Al2NbTa (Fm-3m, No. 225), on the lattice of TaNbMo2
functional: WC
density of states within about 0.2 eV of the Fermi level: 1.022 states/eV per atom
mean Fermi velocity: 4.102 10⁵ m/s

Bi2IBr (C2/m, No. 12)
functional: r²SCAN+D4
volume: 38 Å³/atom

MoSiC2 (P-4m2, No. 115)
functional: GGA-PBEsol
elastic constant C13: 178.5 GPa
elastic constant C33: 355.3 GPa
elastic constant C44: 63.39 GPa
Drude plasma energy (mean over directions): 5.431 eV
Drude plasma energy (in the basal plane): 5.673 eV
Drude plasma energy (along c): 4.911 eV

antifluorite Be2B (Fm-3m)
functional: r²SCAN
volume: 8 Å³/atom
expt.: volume 8.49 Å³/atom (diffraction)

CrRbCl3 (P21/c, No. 14)
functional: r²SCAN+rVV10
largest atomic moment: 3.38 μB
magnetisation: 0.00 T
lead of parallel spins over the best other order: -6.5 meV per magnetic atom

CV2 (P-3m1)
functional: r²SCAN
formation energy: -0.6 eV/atom
expt.: CV2 (phase not stated): formation enthalpy -0.50881 eV/atom (298 K)

FeThAsN (P4/nmm, No. 129), transition: Néel
functional: PBE linear response, Monte Carlo
Néel temperature by linear response: 118 K

GaBe2LiS4 (I-4, No. 82)
functional: r²SCAN
volume: 17 Å³/atom

breithauptite (NiSb) (P63/mmc, No. 194), at 10 GPa
functional: PET-OMat-S (machine-learned potential)
volume: 16 Å³/atom
expt.: NiSb (P63/mmc) at ambient pressure: volume 17.28 Å³/atom (diffraction)

Ti2Se2S (Immm)
functional: r²SCAN
formation energy: -1.4 eV/atom

ZnAgYP2 (P3m1, No. 156)
functional: BEEF-vdW
density: 5.43 g/cm³

In2Pt8As (P4/mmm, No. 123)
functional: r²SCAN
density of states within about 0.4 eV of the Fermi level: 0.446 states/eV per atom

HfSiTe (P4/nmm, No. 129)
functional: rev-vdW-DF2
net magnetic moment: 0.0 μB/atom

α-NiS
functional: TPSS
volume: 13 Å³/atom
expt.: volume 13.60 Å³/atom (diffraction)

Hg3Mg4P2 (I4/mmm, No. 139)
functional: r²SCAN
formation energy: -0.2 eV/atom

MnB2 (P6/mmm), (11-20) surface, 7.5 Å film
functional: GGA-PBE
remark: not the ground state
calculated band gap: 0.0 eV
expt.: bulk MnB2 (P6/mmm): band gap 0 eV (a metal, no gap)

Cs2NaMnCl6 (I4/mmm)
functional: r²SCAN+rVV10
formation energy: -2.0 eV/atom

ZrTe5 (Cmcm, No. 63), two-dimensional structure, 1 layer
functional: DFT-LDA
cleavage energy: 0.2 J/m2

scheelite-type NaO4I (I41/a, No. 88)
functional: r²SCAN
remark: doubtful
volume: 14 Å³/atom
expt.: volume 14.18 Å³/atom (diffraction)

Sr2GdTaO6 (P21/c)
functional: r²SCAN
energy given off on taking up solid Si: 0.98 eV per Si atom
mass that the first step takes up as Si: 6.8 %

NiO/NiO/Ag(100) under 1.5% tensile strain
functional: VASP (PBE+U)
work function: 3.53 eV
ordering energy: 40.3 meV
work of separation: 0.447 J/m²

Ta4ZrC5 (R-3m, No. 166), -3% biaxial strain in the (0001) plane, other dimensions held
functional: SevenNet-l3i5 (machine-learned potential)
energy relative to the unstrained cell: 46.87 meV/atom
mean in-plane stress, positive in tension: -23.02 GPa

TaHS2 (P63/mmc, No. 194)
functional: rev-vdW-DF2
volume: 15 Å³/atom

BaYCuFeO5 (P4mm)
functional: r²SCAN+U
density: 6.10 g/cm³
energy above competing phases: -15 meV/atom